Computed values

[r²SCAN+rVV10] P4/mbm YB4(100) on P-3m1 CaO2H2(0001) (remark: this method failed a lab check: work of separation): interfacial work of separation = 1.37 J/m^2
[DFT (r2SCAN)] V4InAl (space group P4/mmm): unscreened Drude plasma frequency ħω_p = 2.89 eV, minimum unscreened ħω_p over polarizations = 0.89 eV, position of the lowest plasmon resonance = 17.54 eV, solar absorptivity of the opaque material = 46 %, T_lum (film thickness 10 nm) = 17 %, spectral width of the hyperbolic regime = 0.06 eV
[DFT (LDA)] VMo6 (10-11) surface (space group R-3m), 11.2 Å film: electronic DOS in a window of about ±0.2 eV centered on the Fermi energy = 0.675 states/eV per atom
[r²SCAN+rVV10] Fr2PbCl4 (space group I4/mmm): main component Vzz of the EFG tensor at Fr = -6.57 ×10²¹ V/m², (Vxx − Vyy)/Vzz at the Fr site = 0.00, main component Vzz of the EFG tensor at Pb = -4.31 ×10²¹ V/m², (Vxx − Vyy)/Vzz at the Pb site = 0.00
[DFT (r2SCAN)] Y36TaW5O72 (space group P-1) (remark: the magnetic order is undecided): largest local moment = 0.04 Bohr magnetons, magnetization = 0.01 T, modulus of the electron spin polarization P(EF) = 65 %
[r²SCAN+U] Zr2MoO6 (space group P-1): elastic stiffness constant C11 = 441 GPa, elastic stiffness constant C12 = 182 GPa, elastic stiffness constant C13 = 153 GPa, elastic stiffness constant C22 = 260 GPa, elastic stiffness constant C23 = 178 GPa, elastic stiffness constant C33 = 386 GPa
[DFT (r2SCAN)] MgFe6Ge6 (space group P6/mmm): absorption cross section per unit volume of a small sphere in water from 400 to 700 nm = 11 μm²/μm³, absorption cross section per unit volume of a small sphere in water from 700 to 1350 nm = 4.3 μm²/μm³
[optB88-vdW] Zr3Pb (space group P63/mmc) (remark: doubtful: it includes the strain energy of another functional's geometry): E_form = -0.1 eV atom⁻¹
[DFT (r2SCAN)] FeMo2S4 (space group C2/c): conduction-band effective mass = 3.00 mₑ
[r²SCAN+rVV10] C2H5N3OS (space group P21/c): number of electrons in occupied 2p states per N atom = 3.7, centroid of the occupied N 2p PDOS (E_VBM = 0) = -6.09 eV, number of electrons in occupied 3p states per S atom = 4.5, centroid of the occupied S 3p PDOS (E_VBM = 0) = -1.12 eV
[DFT (r2SCAN)] YCuZn11 (space group C2/m): real dielectric function ε1(633 nm) = -4.0, imaginary relative permittivity (2nk) at 633 nm = 24
[vdW-DF-cx] Bi2Sb2S3Te3 (space group P2/m), nanosheet, 3 layers (remark: doubtful: the gap is so narrow that the bands may be crossed or inverted): calculated band gap Eg = 0.1 eV
[r²SCAN+rVV10] C12H9NO3 (space group P-1): conduction-band effective mass = 21.00 mₑ
[r²SCAN+D3(BJ)-ATM] MgLa2TiO6 (space group C2/m): average volume per atom = 12 Å³ per atom; vs measured: MgLa2TiO6 (P21/c): volume 12.10 Å³/atom (diffraction)
[rVV10] Sn3SSe5 (space group P3m1): lowest zone-center optical phonon frequency (negative if imaginary) = 20.74 cm^-1
[GW (G0W0@r²SCAN)] AgHg2AlTe4 (space group I-42m), at 3 GPa: calculated band gap Eg = 1.2 eV